compound	space group	case	measured	theory	remark	result
Ca2MgPN	Ima2	-	-	r2SCAN meta-GGA	-	net magnetization 0.00 μB/atom
Zn2STe	P3m1	-	ZnS0.5Te0.5 (alloy): band gap = 2.36 eV	PBE0@PBE	-	calculated band-gap energy 1.84 eV
ZnBe2N2	I4/mmm	temperature: 300	-	r2SCAN meta-GGA	-	r2SCAN BTE 4ph share of heat-carrying phonon scattering at T = 300 K 4 %; phonon mean free path at which the normalized cumulative κL reaches 0.5 (BTE with r2SCAN, T = 300 K) 83.9 nm
diamond (C)	-	under uniaxial strain of +0.8% in the [001] direction	-	RPBE	-	wavenumber of the lowest-lying optical phonon at the Brillouin zone centre (negative if imaginary) 1267 cm^-1
SnCl3	P312	-	-	r2SCAN+rVV10	-	frequency of the highest phonon mode at Γ without the non-analytical term correction (NAC) 297 cm^-1; Raman shift of the strongest line from 150 to 450 cm⁻¹ 297 cm^-1; Raman efficiency of the most intense line between 150 and 450 cm⁻¹ 6174.9 10⁻⁹ per cm and steradian; differential Raman cross-section per unit volume summed over all non-LO lines between 150 and 450 cm⁻¹ 8756.2 10⁻⁹ per cm and steradian; integrated intensity of the dominant Raman line in the 150 to 450 cm⁻¹ window normalised to the sum over all lines above 50 cm⁻¹ (LO lines excluded) 53 %
Ta2ZrC3	I4/mmm	-	-	PET-OMAD-S (machine-learned potential)	-	mean atomic volume 11.4 Å³ per atom
CuNi	P-6m2	on the lattice of PdNi	-	r2SCAN meta-GGA	doubtful	net magnetization 0.24 μB/atom
CaPb3	Pm-3m	-	-	DFT (PBE)	doubtful	electronic density of states near the Fermi level (within about 0.4 eV) 0.513 states/eV per atom
BeH2B2O5	P1	-	-	HSE06, on the structure from r2SCAN0, of the electrons alone, at long wavelengths	-	n (HSE06) 1.667; HSE06-calculated refractive-index anisotropy Δn 0.048
KAu3S2	P63/mmc	-	-	r2SCAN meta-GGA	without LO-TO splitting	highest phonon wavenumber at q = 0 (without LO–TO splitting) 351 cm^-1
Y6NiI10	P-1	-	-	r2SCAN+rVV10	-	net magnetization 0.00 μB/atom
SrPb2Sn	P4/mmm	-	-	r2SCAN meta-GGA	-	net magnetization 0.00 μB/atom
AcPuSn	I4/mmm	-	-	DFT (PBE)	-	mean atomic volume 33.9 Å³ per atom
KCuF5	P21	metal: K, role: cathode	-	r2SCAN meta-GGA	-	average voltage vs. K down to 1.5 V 4.01 V; K storage capacity down to 1.5 V 542 mAh/g; ΔV/V0 after K uptake to a lower cutoff of 1.5 V 110 %
SrCo3(P2O7)2	P21/c	-	-	r2SCAN+U	-	volumetric mass density 3.97 g/cm3; energy relative to the most stable decomposition products -7 meV/atom
TaRu2Al	P4/mmm	-	-	DFT (PBEsol)	-	(ρλ)_ab 55.13 10⁻¹⁶ Ω m²; out-of-plane (c-axis) ρλ product 25.12 10⁻¹⁶ Ω m²; νH 0.274; longitudinal sound velocity vl (polycrystalline) 6.080 km/s; transverse acoustic velocity vT in polycrystalline form 3.390 km/s; Debye temperature from elastic constants 462.6 K
SiSn	P63mc	+2.25% (0001) biaxial strain, out-of-plane dimension fixed	-	GFN1-xTB (tight binding)	-	energy relative to the unstrained structure 11.92 meV/atom; mean in-plane normal stress in the tension-positive convention 2.948 GPa
Mg2AlNbO6	R3	-	-	DFT (PBE)	-	static k value 15.9
B2 RhAl	-	-	-	r2SCAN meta-GGA	-	300 K resistivity of 8-nm-wide square nanowires calculated with the r²SCAN functional 35.8 μΩ-cm
CoNiAs2	Pnnm	-	-	r2SCAN meta-GGA	-	maximum local magnetic moment 0.55 μB; magnetization 0.11 T; magnitude of the spin polarization at the Fermi level 12 %; energy of the lowest non-ferromagnetic order relative to the ferromagnetic state 11 meV per magnetic atom
Na4Ni2O5	C2	-	-	r2SCAN meta-GGA	-	net magnetization 0.00 μB/atom
Mn6Ge11O28	P-1	-	-	r2SCAN+U	the magnetic order is undecided	maximum local magnetic moment 4.20 μB; magnetization 0.24 T; energy of the lowest non-ferromagnetic order relative to the ferromagnetic state -2 meV per magnetic atom
SiGe	R-3m	-	-	CHGNet 0.3.0 (machine-learned potential)	-	mean atomic volume 22.0 Å³ per atom
Rb2HfTeO6	Fm-3m	-	-	r2SCAN meta-GGA	-	mean atomic volume 13.3 Å³ per atom
NaPF6	Fm-3m	ε_biax = +1.5% in the (001) plane	-	CHGNet 0.3.0 (machine-learned potential)	-	energy relative to the unstrained structure 1.067 meV/atom; mean in-plane normal stress in the tension-positive convention 0.688 GPa
HfP2	Pnma	-	-	r2SCAN meta-GGA	-	bulk modulus B 137 GPa
PON	P32	-	PON (alloy, I-42d): formation enthalpy = -371.7 kJ/mol (298 K, high-temperature solution calorimetry in sodium molybdate melt)	r2SCAN meta-GGA	-	formation enthalpy -1.26 eV per atom
MgHfN2	I41/amd	-	-	HSE06 hybrid DFT	-	formation enthalpy -1.54 eV per atom
MgZnGa6	Fm-3m	-	-	linear response in PBEsol	-	electron-phonon coupling constant λ 0.92
β-Sn	-	+2% (001) biaxial strain, out-of-plane dimension fixed	-	DFT (PBEsol)	doubtful	energy relative to the unstrained structure 8.834 meV/atom
SrNb2WSe6	P-62m	start: r²SCAN	-	derived from G0W0 from r2SCAN	-	calculated absolute deviation of the G₀W₀ quasiparticle gap from 1.7 eV 0.18 eV
BeTe	F-43m	-	band gap = 2.8 eV (zinc blende, 300 K, indirect, optical reflection)	HSEsol	-	calculated band-gap energy 2.54 eV